Within DFT (r2SCAN), VGaMgO₄ [P4₁22, no. 91] is found to have a Neel temperature of 41 K, a mean field temperature of 292 K, a Curie Weiss temperature of -300 K, a magnon bandwidth of 78 meV, a fastest magnon speed of 24 km/s and a slowest magnon speed of 5.9 km/s. anhydrous sodium alum (NaAl(SO₄)₂) [C2/m, no. 12] was studied in r2SCAN shifted to the HSE06 gap, where its onset of direct absorption at 1 per μm equals 9.20 eV, its theoretical onset above band gap equals 1.40 eV, its onset of direct absorption at 10 per μm equals 9.78 eV, its direct absorption at 589 nm equals 0.00 per μm and its efficiency of an ideal solar cell 0.5 μm thick by direct absorption equals 0.0 %. EuIG (Eu₃Fe₅O₁₂) [Ia-3d, no. 230] was studied in PBE0, where its volume equals 12 Å³/atom. Measurements on it find a volume of 12.20 Å³/atom (diffraction). Within r2SCAN+rVV10 and r2SCAN, Bi₄RuI₂ [I4/m, no. 87] is found to have a strongest infrared line of 184 cm-1, a strongest infrared line's intensity of 709 km/mol, a total infrared intensity of 1272 km/mol and a highest polar longitudinal frequency of 217 cm-1.